DFT results

C8H28AgBiBr8N4 (P-1) | r²SCAN+rVV10 | energy above hull (E_hull) 43 meV atom⁻¹ | cohesive energy 3.68 eV per atom | volumetric mass density 3.07 g cm⁻³ | formation energy per atom including spin-orbit coupling -0.397 eV per atom
CsHoTe2 (R-3m) | r²SCAN+rVV10 | incompressibility 32 GPa
O5 Si1 W1 (C2/c), antimony substituting for silicon (SbSi), 1-in-4 replacement | DFT (r2SCAN) | total magnetic moment per cell 1 μB | largest atomic spin magnetic moment 0.106 μB
F6 Fr1 Rb1 Te1 (P3) | DFT (r2SCAN) | rubidium 4p occupation number per atom 6.0 | occupied Rb 4p band centre relative to the VBM -8.29 eV | tellurium 5s occupation number per atom 1.6 | occupied Te 5s band centre relative to the VBM -8.00 eV | tellurium 5p occupation number per atom 1.5 | occupied Te 5p band centre relative to the VBM -5.40 eV
NbNi3 (Pmmn) | DFT (r2SCAN) | distance from nickel to the furthest atom in its first coordination sphere 2.688 Å
Pt2 Sc1 Sn2 V1 (Pmn21), (010) surface plane, top layer VPtSn, then Pt, from the bulk band edges | hybrid DFT (HSE06) | surface electron affinity 4.3 eV
NpN (Fm-3m) | DFT (r2SCAN) | net spin moment 1.6 μ_B/atom; vs measured: saturation moment per atom 0.7 μB (NaCl type)
Sr2SeO5 (I4mm) | r²SCAN shifted to the HSE06 gap | E_onset (direct absorption, α = 1/μm) 4.79 eV | computed absorption onset relative to the band gap 0.97 eV | E_onset (direct absorption, α = 10/μm) 5.61 eV | optical absorption coefficient for vertical transitions at a wavelength of 589 nm 0.00 per μm | ideal PCE at 0.5 μm absorber thickness (direct transitions only) 0.0 %
C8H24Cl4N2Pb (Cmc21), (110) surface plane, top layer a half layer of H, then H (out of 3 H), H (out of H2Cl), C, C (out of CCl), a half layer of H, H, a half layer of H, a half layer of H, C, Cl (out of CCl), C, H, HCl (out of H2Cl), 2 H (out of 3 H), a half layer of H and Pb, from the bulk band edges | hybrid DFT (HSE06) | surface electron affinity 2.1 eV
Br1 Cd1 Cl1 (P3m1) | r²SCAN+rVV10 | mean atoms-in-molecules (AIM) basin volume for Cd 16.4 Å³ | mean atoms-in-molecules (AIM) basin volume for Br 33.7 Å³ | mean atoms-in-molecules (AIM) basin volume for Cl 29.7 Å³
KNa3WO5 (C2/m) | DFT (r2SCAN) | constant-volume specific heat (Cv, 298 K) 0.540 J/(g K)
YRh6Ge3Si (P-6m2) | DFT (r2SCAN) | mean ε2 over 800–2500 nm (interband only, no Drude term) 34
BaGe7P12 (R-3) | DFT-PBEsol (remark: doubtful) | total (electronic + ionic) dielectric constant 19
wurtzite BAs | DFT (r2SCAN) | computed energy gap 1.3 eV; vs measured: BAs (zincblende, F-43m): band gap 1.82 eV
yellow TlI(010) grown on SiC(111)B [F-43m] | r²SCAN+rVV10 | closest atomic contact across the interface 2.58 Å
F2 O5 Rb3 U2 (Cmcm) | r²SCAN+U | energy above hull (E_hull) 45 meV atom⁻¹ | volumetric mass density 6.33 g cm⁻³
As1 O3 Sc1 (R3m) | r²SCAN shifted to the HSE06 gap | E_onset (direct absorption, α = 1/μm) 5.79 eV | computed absorption onset relative to the band gap 0.13 eV | E_onset (direct absorption, α = 10/μm) 5.80 eV | optical absorption coefficient for vertical transitions at a wavelength of 589 nm 0.00 per μm | ideal PCE at 0.5 μm absorber thickness (direct transitions only) 0.0 %
C4H12CuN2O4 (P21/c) | PBEsol+D3(BJ) (remark: doubtful) | harmonic average of the effective mass of holes over crystal directions 5.205 m₀
Ni8 Pt1 (I4/mmm) | r²SCAN+SOC | orbital moment per Pt atom (M ∥ a) 0.102 μB
orthorhombic Sb2Se3 (Pnma) | r²SCAN0 | volume per atom 30 Å3/atom; vs measured: volume 26.92 Å³/atom (diffraction)
Ca2 Ir3 Pt1 Si4 (P-4m2) | DFT (r2SCAN) | shear modulus G 47.8 GPa | modulus of elasticity in tension 130 GPa | Poisson ratio (ν) 0.37 | volumetric mass density 9.52 g cm⁻³ | modulus of hydrostatic compression 161 GPa | AU 0.87
BaTiPb2O6 (P4mm) | MACE-MPA-0 (machine-learned potential) (remark: without LO-TO splitting) | ω_max(Γ) 765 cm^-1
orthorhombic Ag2O3(010) grown on tetragonal CaMoO4(001) | r²SCAN+rVV10 | work of separation (WoS) 1.07 J m⁻² | closest atomic contact across the interface 2.08 Å | interfacial dipole energy 0.53 eV
Ag1 Cu1 Ga2 S2 Se2 (P1), fixed CuAgIn2S2Se2 cell | hybrid DFT (HSE06) | computed energy gap 1.2 eV